PBE gives ordered NaI0.75Cl0.25 (No. 221) an atomic volume of 32.1 Å3/atom.
r²SCAN+rVV10 predicts that PtSeS (R3m) has an atomic volume of 21.1 Å3/atom.
r²SCAN predicts that Pt5Se8 (No. 12) has an atomic volume of 21.9 Å3/atom.
Experiment gives unstrained Mg3Sb2 (P-3m1) a volume of 26.18 Å³/atom (diffraction). PBEsol gives Mg3Sb2 (P-3m1) (-2% uniaxial strain along [11-20]) an atomic volume of 25.6 Å3/atom.
r²SCAN gives Hf2PdH2 (No. 139) an atomic volume of 12.5 Å3/atom.
Experimentally, unstrained AlSb (F-43m) has a volume of 28.86 Å³/atom (diffraction). PBEsol gives AlSb (F-43m) (+3% uniaxial strain along [001]) an atomic volume of 29.5 Å3/atom.
r²SCAN+rVV10 gives GaRh3Se5 (No. 31) an atomic volume of 18.5 Å3/atom.
PBE gives LiScZrRu (No. 216) an atomic volume of 17.6 Å3/atom.
r²SCAN+U predicts that GaAl2CrO6 (No. 8) has an atomic volume of 9.9 Å3/atom.
r²SCAN+rVV10 gives La2BeN2 (No. 139) an atomic volume of 16.3 Å3/atom.
r²SCAN gives BaLaF5 (Cm) an atomic volume of 15.7 Å3/atom.
r²SCAN gives Ti6MoGe (I4/mmm) an atomic volume of 16.4 Å3/atom.
r²SCAN predicts that double perovskite Ba2LuNbO6 has an atomic volume of 14.8 Å3/atom.
r²SCAN0 gives BeSiF6 (Fm-3m) an atomic volume of 9.9 Å3/atom.
LDA gives TiVB2 (No. 123) an atomic volume of 10.1 Å3/atom.
PBEsol gives B3 AlP (at 4 GPa) an atomic volume of 19.6 Å3/atom.
r²SCAN+rVV10 predicts that CaBiO2Br (No. 107) has an atomic volume of 19.3 Å3/atom.
In the lab, unstrained SnO2 (P42/mnm) shows a volume of 11.92 Å³/atom (diffraction). r²SCAN gives rutile SnO2 (P42/mnm) (-2% biaxial strain in the (001) plane) an atomic volume of 11.8 Å3/atom.
r²SCAN predicts that RbPt2Ge2 (No. 139) has an atomic volume of 23.9 Å3/atom.
In experiments on CaSO4 (Cmcm), the volume is 12.72 Å³/atom (diffraction). r²SCAN gives CaSO4 (No. 152) (no spin) an atomic volume of 12.5 Å3/atom.
LDA predicts that Sn2O (No. 164) has an atomic volume of 18.4 Å3/atom.
r²SCAN+U gives Al2VO4(PO4) (No. 154) an atomic volume of 14.0 Å3/atom.
In experiments on C (Fd-3m) at ambient pressure, the volume is 5.67 Å³/atom (323 K, diffraction). SCC-DFTB (tight binding) gives C (No. 227) (at 3 GPa) an atomic volume of 5.6 Å3/atom.
In experiments on ZrP2O7 (Pbca), the volume is 14.01 Å³/atom (diffraction). r²SCAN+U predicts that ZrP2O7 (R-3) has an atomic volume of 16.0 Å3/atom.
r²SCAN+U predicts that Au2CrO4 (No. 141) has an atomic volume of 16.9 Å3/atom.
r²SCAN+rVV10 gives LiSrLaF6 (No. 143) an atomic volume of 12.8 Å3/atom.
r²SCAN+rVV10 predicts that Ca2InS2Br3 (No. 12) has an atomic volume of 29.5 Å3/atom.
r²SCAN+U+rVV10 predicts that Li3Ni4O7 (No. 146) has an atomic volume of 8.4 Å3/atom.
r²SCAN gives Cs2PbCuF6 (No. 139) an atomic volume of 18.4 Å3/atom.
r²SCAN+rVV10 gives YSI (Pmmn) an atomic volume of 34.0 Å3/atom.
HSE06 gives LiRaCl3 (No. 127) an atomic volume of 24.6 Å3/atom.
As measured, YIn3 (Pm-3m) at ambient pressure has a volume of 24.33 Å³/atom (diffraction). LDA gives AuCu3-type YIn3 (Pm-3m) (at 2 GPa) an atomic volume of 22.4 Å3/atom.